{"compound": "KH2NiPO5", "space_group": "Pmn2_1", "method": "hybrid DFT (HSE06)", "calculated band gap [eV]": 5.2}
{"compound": "BiIn3S6", "space_group": "P21/m", "method": "hybrid DFT (HSE06)", "calculated band gap [eV]": 2.3}
{"compound": "Cr2Co", "space_group": "Fd-3m", "system": "-1.5% biaxial strain in the (111) plane", "method": "hybrid DFT (HSE06)", "calculated band gap [eV]": 0.0}
{"compound": "GaPbO3", "space_group": "P-31m", "system": "on the lattice of AlPbO3", "method": "PBE0-1/3+SOC", "calculated band gap [eV]": 3.1}
{"compound": "NaYbP2S6", "space_group": "P-1", "method": "hybrid DFT (HSE06)", "calculated band gap [eV]": 0.8}
{"compound": "niobium ditelluride", "space_group": "P-6m2", "method": "r2SCAN+rVV10", "calculated band gap [eV]": 0.0, "lab value": "NbTe2 (C2/m): band gap = 0 eV (a metal, no gap)"}
{"compound": "W2IrNi", "space_group": "Pmm2", "system": "+1.5% uniaxial strain parallel to [100]", "method": "HSE12s", "calculated band gap [eV]": 0.0}
{"compound": "Sn7Si2C", "space_group": "R3m", "method": "hybrid DFT (HSE06)", "calculated band gap [eV]": 0.0}